DFT results

- Ba9Cd4Sb8Te (space group Pbam): r2SCANh theoretical direct band gap 0.69 eV, density ρ 5.53 g/cm³, ΔE vs. competing phases 35 meV atom⁻¹
- Ba5I2O12 (space group Pnma): r2SCAN theoretical direct band gap 3.50 eV, theoretical electronic band gap Eg with SOC included 3.51 eV
- AuScOSe (space group P2221): HSE06 theoretical direct band gap 2.21 eV, theoretical electronic band gap Eg with SOC included 2.12 eV, theoretical min. direct gap (incl. SOC) 2.14 eV
- TiF4 (space group C2/c): HSE06 theoretical direct band gap 7.32 eV, theoretical electronic band gap Eg with SOC included 7.24 eV
- Na3Sr2NpS6 (space group C2/m): HSE06 theoretical direct band gap 1.82 eV
- CaSnO3 (space group I4/mcm): HSE06 theoretical direct band gap 4.05 eV, theoretical electronic band gap Eg with SOC included 4.05 eV, theoretical min. direct gap (incl. SOC) 4.05 eV; vs measured: CaSnO3 (Pnma): band gap = 4.4 eV (powder, diffuse reflectance)
- UTiNb2O10 (space group Fddd): HSE06 theoretical direct band gap 4.05 eV, theoretical electronic band gap Eg with SOC included 3.81 eV
- Ba2CaB6O12 (space group R-3): HSE06 theoretical direct band gap 7.17 eV
- In3SnBr5 (space group P212121): HSE06 theoretical direct band gap 2.74 eV, theoretical electronic band gap Eg with SOC included 2.58 eV, theoretical min. direct gap (incl. SOC) 2.67 eV
- (TeCl3)(AsF6) (space group P21/c): r2SCAN+rVV10 theoretical direct band gap 4.46 eV, theoretical electronic band gap Eg with SOC included 4.25 eV
- LiZnP3O9 (space group P212121): r2SCAN theoretical direct band gap 6.02 eV
- Na2MnUSe4 (space group P2/m): HSE06 theoretical direct band gap 2.15 eV
- Na4PbS4 (space group P-421c): HSE06 theoretical direct band gap 2.40 eV, theoretical electronic band gap Eg with SOC included 2.41 eV, theoretical min. direct gap (incl. SOC) 2.41 eV
- Ca3UO6 (space group P21/c): HSE06 theoretical direct band gap 4.10 eV, theoretical electronic band gap Eg with SOC included 3.79 eV, theoretical min. direct gap (incl. SOC) 3.83 eV
- Ag8GeTe6 (space group P1): HSE06 theoretical direct band gap 0.40 eV, theoretical electronic band gap Eg with SOC included 0.24 eV, theoretical min. direct gap (incl. SOC) 0.24 eV; vs measured: Ag8GeTe6 (F-43m): optical gap = 0.43 eV (293 K, absorption edge), optical gap = 0.47 eV (295 K, absorption edge)
- Cs2TmLuS4 (space group P-3m1): HSE06 (remark: 4f levels left out) theoretical direct band gap 3.87 eV
- KZn4(PO4)3 (space group Pccn): HSE06 theoretical direct band gap 5.56 eV, theoretical electronic band gap Eg with SOC included 5.56 eV
- Ca3Mg3Te2O12 (space group R3): HSE06 theoretical direct band gap 5.14 eV
- C21H15N3O (space group P-1): HSE06 theoretical direct band gap 3.08 eV, theoretical electronic band gap Eg with SOC included 3.02 eV
- Pb2DyUS6 (space group R3): HSE06 (remark: 4f levels left out) theoretical direct band gap 2.35 eV
- RbY(SeO4)2 (space group P-3m1): HSE06 theoretical direct band gap 6.15 eV, theoretical electronic band gap Eg with SOC included 6.08 eV
- NaSrBiSe3 (space group P21/m): HSE06 theoretical direct band gap 2.35 eV, theoretical electronic band gap Eg with SOC included 1.63 eV, theoretical min. direct gap (incl. SOC) 1.76 eV
- Sc2WO6 (space group P321): HSE06 theoretical direct band gap 4.75 eV, density ρ 5.85 g/cm³, ΔE vs. competing phases 16 meV atom⁻¹
- PbSbF7 (space group P-1): HSE06 theoretical direct band gap 5.59 eV, theoretical electronic band gap Eg with SOC included 5.44 eV, theoretical min. direct gap (incl. SOC) 5.51 eV
- TlCu2TaS4 (space group Ama2): HSE06 theoretical direct band gap 2.78 eV, theoretical electronic band gap Eg with SOC included 2.46 eV
- SrCr3O4 (space group Pm-3n): r2SCAN theoretical direct band gap 1.24 eV
- AgCuMgF6 (space group C2/c): r2SCAN+U theoretical direct band gap 0.95 eV
- Er2TeS2 (space group Immm): HSE06+D3 (remark: 4f levels left out) theoretical direct band gap 2.78 eV, theoretical electronic band gap Eg with SOC included 2.24 eV
- Ca4AsNTe (space group Cmcm): HSE06 theoretical direct band gap 1.83 eV, theoretical electronic band gap Eg with SOC included 1.41 eV, theoretical min. direct gap (incl. SOC) 1.77 eV
- Te2SO7 (space group Pmn21): r2SCAN+rVV10 theoretical direct band gap 3.72 eV, theoretical electronic band gap Eg with SOC included 3.51 eV
- C14H12MnNO3 (space group P-1): HSE06 theoretical direct band gap 3.87 eV, theoretical electronic band gap Eg with SOC included 3.86 eV
- Mn3Po2Te (space group Pmmn): HSE06 theoretical direct band gap 2.08 eV